DFT results

| Compound | Space group | Case | Functional | Remark | Result | lab value |
|---|---|---|---|---|---|---|
| YCoSi | Pnma | - | DFT (r2SCAN) | - | principal EFG component Vzz at the Si site 1.33 ×10²¹ V/m²; EFG asymmetry parameter η at the Si site 0.71 | - |
| Ba3MgC4N8 | R-3m | - | WC | doubtful: it includes the strain energy of another functional's geometry | formation enthalpy -0.70 eV atom⁻¹ | - |
| Sc2VNi9 | No. 123 | - | DFT (r2SCAN) | - | V local moment -0.05 Bohr magnetons | - |
| PbSi4C2Ge3 | No. 44 | - | DFT (PBEsol) | - | bulk modulus B 89 GPa | - |
| MoNi2Cu | P4/mmm | - | DFT (PBEsol) | - | density of states N(E) averaged over approximately EF ± 0.2 eV 0.722 states/eV per atom; Hill-averaged shear modulus GH 85.07 GPa; VRH Young's modulus 226.4 GPa; elastic stiffness coefficient c11 356.9 GPa; elastic stiffness coefficient c12 117.6 GPa; elastic stiffness coefficient c13 201.1 GPa | - |
| Ti8ON4 | No. 115 | - | DFT (r2SCAN) | - | phonon cutoff frequency 658 1/cm; ⟨ωph⟩ 357 1/cm; Debye temperature from the first moment of the phonon density of states 685 K; largest phonon band gap 89 1/cm; zero-point energy (ZPE) 66.4 meV per atom; cv at 298 K 0.548 J/g·K | - |
| TaNb14V | No. 123 | - | DFT (r2SCAN) | - | number of electrons in occupied 5d states per Ta atom 3.9; occupied Ta 5d band centre relative to EF -1.68 eV; number of electrons in occupied 4d states per Nb atom 4.3; occupied Nb 4d band centre relative to EF -1.68 eV; number of electrons in occupied 3d states per V atom 3.7; occupied V 3d band centre relative to EF -1.41 eV | - |
| VWP2 | P-3m1 | - | DFT-LDA | - | density of states N(E) averaged over approximately EF ± 0.4 eV 0.449 states/eV per atom | - |
| FeCO3 | C2/c | - | r2SCAN+U | - | number of electrons in occupied 3d states per Fe atom 6.2; centroid of the occupied Fe 3d PDOS (E_VBM = 0) -3.25 eV; number of electrons in occupied 2p states per C atom 1.4; centroid of the occupied C 2p PDOS (E_VBM = 0) -7.86 eV; number of electrons in occupied 2p states per O atom 4.9; centroid of the occupied O 2p PDOS (E_VBM = 0) -5.05 eV | - |
| Ba4GeP4 | No. 218 | - | r2SCAN+rVV10 | - | Ba root mean square displacement (1D RMSD) at 298 K 0.109 angstrom; Ge root mean square displacement (1D RMSD) at 298 K 0.091 angstrom; P root mean square displacement (1D RMSD) at 298 K 0.108 angstrom | - |
| K8NbPbAs5 | No. 15 | - | r2SCAN+rVV10 | - | volume per atom 32.5 Å³/atom | volume = 32.93 Å³/atom (293 K, diffraction) |
| BaMg6Si2 | P4/mmm | - | DFT (r2SCAN) | - | computed band gap Eg 0.00 eV | - |
| Mn2SbAs | No. 187 | - | DFT (r2SCAN) | - | size of the Sb NMR quadrupolar coupling CQ 12.8 MHz; highest Sb NQR frequency 3.83 MHz; principal EFG component Vzz at the As site 2.56 ×10²¹ V/m²; EFG asymmetry parameter η at the As site 0.00; size of the As NMR quadrupolar coupling CQ 19.3 MHz; highest As NQR frequency 9.64 MHz | - |
| Hf2Ti3In3 | Immm | - | DFT (r2SCAN) | - | bulk modulus B 102 GPa | - |
| rutile tin dioxide | - | ε_biax = +1.5% in the (100) plane, all other strains zero | DFT (r2SCAN) | - | lowest optical phonon frequency at Γ (imaginary shown as negative) 138.6 1/cm | - |
| BSeF | No. 6 | - | r2SCAN+rVV10 | - | exfoliation energy per unit area 13.5 meV Å⁻²; energy cost per atom of exfoliating a layer 35 meV per atom; exfoliation energy for a more favorable stacking order 16.0 meV Å⁻²; ionization potential (IP) of the isolated layer 6.83 eV; electron affinity (EA) of a single layer 3.00 eV | - |
| tetragonal CaTiO3 | I4/mcm | +1.5% uniaxial strain along [110] | rigid-ion Morse (force field) | - | lowest optical phonon frequency at Γ (imaginary shown as negative) -99.48 1/cm | - |
| La2Ni3Si6 | Cmmm | - | DFT (r2SCAN) | - | C11 232 GPa; C12 84.9 GPa; C13 62.3 GPa; C22 248 GPa; C23 82.0 GPa; C33 199 GPa | - |
| Hg5Se2Te3 | No. 160 | uniaxial strain ∥ [1-100]: +1.5% | SevenNet-l3i5 (machine-learned potential) | - | lowest optical phonon frequency at Γ (imaginary shown as negative) 15.82 1/cm | - |
| Cu3(PO4)2 (copper(II) phosphate) | No. 146 | - | hybrid DFT (HSE06) | - | largest magnitude of the magnetisation integrated over one Cu-centred atomic sphere 0.77 Bohr magnetons | Cu3(PO4)2 (P-1): ordered moment = 0.68 μB (for Cu) |
| Mn2SnF6 | No. 162 | - | r2SCAN+U | - | formation enthalpy -2.71 eV atom⁻¹ | - |
| thortveitite-type copper pyroarsenate | - | - | DFT (r2SCAN) | - | avg. spin mag. moment per Cu (own + induced) 1 Bohr magnetons | - |
| Gd2Pd2O5 | No. 84 | - | r2SCAN shifted to the HSE06 gap | - | ordinary refractive index at 589 nm 2.49; refractive index for 589 nm light polarised parallel to the c-axis 2.74 | - |
| MgTiAuLi | No. 216 | - | rVV10 | - | elastic stiffness coefficient c44 73.16 GPa; Voigt-Reuss-Hill Poisson ratio ν_VRH 0.260; longitudinal wave velocity of the polycrystalline aggregate 4.647 km/s; shear sound speed (polycrystalline) 2.647 km/s; elastic Debye temperature θD 342.5 K | - |